formula  space group  case  theory  result  observed
CuP2BiSe6  R-3, no. 148  two-dimensional (2D) nanosheet, 1 layer thick  vdW-DF3-opt2  calculated Eg^dir 1.467 eV  bulk CuP2BiSe6 (P-31c): band gap 1.2 eV (powder, 295 K, diffuse reflectance)
MoRu5Al4  P4/mmm, no. 123  -  PBEsol  lowest zone-centre optic mode frequency (negative when imaginary) 81.10 cm⁻¹  -